DFT results

Calculations on the GeSe(001) [Pnma]/Ba2TiO4(10-1) [P2_1/c] heterojunction with r2SCAN+rVV10 with HSE06 band edges yield a valence offset (film less substrate) of 2.83 eV and a conduction offset (film less substrate) of -1.60 eV. Calculations on LaIrCuZn (R3m) with r2SCAN yield a bulk modulus of 91 GPa. With r2SCAN, we obtain for Ca2MgAu6 (P-3m1) a permittivity at 633 nm (ε1) of -13 and a permittivity at 633 nm (ε2) of 12. Calculations on Fm-3m SrO(100) on P-4m2 HgCdTe2(100) [zincblende (110)] with r2SCAN+rVV10 with HSE06 band edges yield a valence offset (film less substrate) of -1.60 eV and a conduction offset (film less substrate) of 2.74 eV. With r2SCAN, we obtain for Mg2NH (I4_1/amd) a field gradient Vzz (Mg) of -3.49 ×10²¹ V/m², a field gradient's asymmetry (Mg) of 0.65, a quadrupole coupling size (Mg) of 16.8 MHz, a highest NQR line (Mg) of 4.71 MHz, a field gradient Vzz (N) of -0.42 ×10²¹ V/m² and a field gradient's asymmetry (N) of 0.00. With r2SCAN, we obtain for A15 Ti3Pt (non-spin-polarized) a volume of 15.8 Å³ per atom. In experiments on Ti3Pt (Pm-3n), the volume is 15.91 Å³/atom (diffraction). Calculations on C7H14CdN2O11P2 (P-1) with r2SCAN + SOC yield a valence spin splitting of 0.00 meV, a valence spin splitting coefficient α of 0.00 eV Å, a conduction spin splitting of 0.00 meV and a conduction spin splitting coefficient α of 0.00 eV Å. Calculations on OsO3F2 (P2_1/c) with r2SCAN and r2SCAN+rVV10 yield an electronic permittivity of 3.26, an ionic permittivity of 3.34, a refractive index of 1.81, a birefringence of 0.136, a reflectance below the gap of 0.082 and an electronic polarisability of 7.82 Å³ per formula unit. Calculations on rock-salt NaBr (Fm-3m) with BLYP yield a lattice constant a of 6.125 Å. As measured, it has a = 5.977 Å (NaCl structure, 299 K). With r2SCAN, we obtain for ZnCdSn2O6 (R3) a hole mass (harmonic mean over directions) of 2.117 m_e, a highest zone-centre vibration of the computed cell of 707.1 cm⁻¹ and an energy of mixing from ZnSnO3 and CdSnO3 in the R3c structure of 15.35 meV/atom. With r2SCAN, we obtain for MgRh2Ga (P4/mmm) a field gradient Vzz (Mg) of -0.38 ×10²¹ V/m², a field gradient's asymmetry (Mg) of 0.00, a quadrupole coupling size (Mg) of 1.84 MHz, a highest NQR line (Mg) of 0.553 MHz, a field gradient Vzz (Rh) of -1.28 ×10²¹ V/m² and a field gradient's asymmetry (Rh) of 0.06. With r2SCAN, we obtain for Ba14Rh3Au6 (Cm) a mean Bader basin volume (Ba) of 34.4 Å³, a mean Bader basin volume (Rh) of 41.4 Å³ and a mean Bader basin volume (Au) of 46.9 Å³. With r2SCAN+rVV10, we obtain for K2UNp2Se6 (C2/m) an energy of formation of -1.72 eV per atom. With HSE06, we obtain for CsRb3S2 (P-4m2) a theoretical least direct gap of 2.94 eV and a theoretical band gap with spin-orbit coupling of 2.84 eV. Calculations on MgSn2Sb2 (Cmc2_1) with LDA yield a theoretical band gap of 0.00 eV. With r2SCAN, we obtain for a dilute Ni solute in Ti3SiN (Cmcm) (remark: it replaces Si; with a chemical potential of -2.0 eV for the replaced atom) a heat of solution from its element of -0.46 eV. Calculations on Ba2ZnTeO6 (Fm-3m) with r2SCAN yield a shear modulus of 60 GPa and a Young's modulus of 156 GPa. With r2SCAN, we obtain for NaAg2EuF8 (I422) a magnetisation of 0.56 T. Calculations on Gd3GaO (Pm-3m) with r2SCAN yield a net moment of 0.00 μB per atom. Calculations on MoIrCo5Al (Amm2) (biaxially strained by -0.5% in the (100) plane) with MACE-MPA-0 (machine-learned potential) yield a volume of 12.0 Å³ per atom. Calculations on Mg2Au6ZnAl (P-1) with r2SCAN yield a field gradient Vzz (Mg) of -0.47 ×10²¹ V/m², a field gradient's asymmetry (Mg) of 0.82, a quadrupole coupling size (Mg) of 2.24 MHz, a highest NQR line (Mg) of 0.610 MHz, a field gradient Vzz (Zn) of -5.10 ×10²¹ V/m² and a field gradient's asymmetry (Zn) of 0.82. Calculations on TaN(10-10) [P-6m2] grown on NiSi(111) [Pnma] with r2SCAN+rVV10 yield a work of separation of 2.28 J/m², a shortest distance across of 1.79 Å and a contact potential of 0.90 eV. Calculations on a N substitutional on S in WS2 (P-6m2) (2h site at (1/3, 2/3, 0.08), under growth conditions most favorable to the defect) with r2SCAN+rVV10 with HSE06 band edges (remark: further charges may be stable) yield a formation energy with Fermi level in mid gap of 0.91 eV. With r2SCAN+U, we obtain for MgZn2Ti3O8 (C2/m) a field gradient Vzz (Mg) of -0.46 ×10²¹ V/m², a field gradient's asymmetry (Mg) of 0.56, a quadrupole coupling size (Mg) of 2.20 MHz, a highest NQR line (Mg) of 0.627 MHz, a field gradient Vzz (Zn) of -1.20 ×10²¹ V/m² and a field gradient's asymmetry (Zn) of 0.73. With r2SCAN, we obtain for the complex formed by a N substitutional on O and a N substitutional on O in A-La2O3 (remark: N_O–N_O(+4) may not be converged; the host may rearrange around N_O(+2); a level of N_O–N_O may be missing) a binding energy (positive if they attract) (N_O(+2) + N_O(+2) → N_O–N_O(+4)) of 4.01 eV. Calculations on Pt3Te4(0001) [R-3m] grown on NaH(100) [Fm-3m] with r2SCAN+rVV10 (remark: this method failed a lab check: work of separation) yield a work of separation of 0.287 J/m². With r2SCAN+rVV10, we obtain for ScPSe2S2 (P-1) (at 600 K) a median free path (heat carriers) of 15 nm, a median speed (heat carriers) of 2.2 km/s and a median lifetime (heat carriers) of 6.0 ps. Calculations on hexagonal BN (under uniaxial strain of +1.2% in the [1-100] direction) with B3PW91 yield a theoretical smallest direct gap of 6.261 eV. In experiments on BN (hexagonal (h-BN), P63/mmc), the smallest direct gap is 6.45 eV (film, doped, 300 K, photocurrent excitation spectroscopy). With r2SCAN, we obtain for ScAu5Zn4 (P4/mmm) an electrons per atom (filled shells, Sc 3d) of 1.9, a band centre from the Fermi level (filled shells, Sc 3d) of -2.51 eV, an electrons per atom (filled shells, Au 5d) of 9.7, a band centre from the Fermi level (filled shells, Au 5d) of -5.10 eV, an electrons per atom (filled shells, Zn 3d) of 10 and a band centre from the Fermi level (filled shells, Zn 3d) of -7.86 eV. Calculations on NaLaNiCuAs2 (P-6m2) (2/2 superlattice) with PBEsol+DMFT yield a largest lasting moment of a d shell in the paramagnet of 0.123 μB, a largest instantaneous moment of a d shell of 0.997 μB and a mass enhancement of the quasiparticles of 1.299. With r2SCAN+U+rVV10, we obtain for Ti3SBr6Cl (P3m1) an energy above hull of 18 meV/atom and a density of 4.00 g/cm³. With LDA+U, we obtain for VF2Cl2 (P2/c) (P = 4.5 GPa) a net moment of 0.20 μB per atom.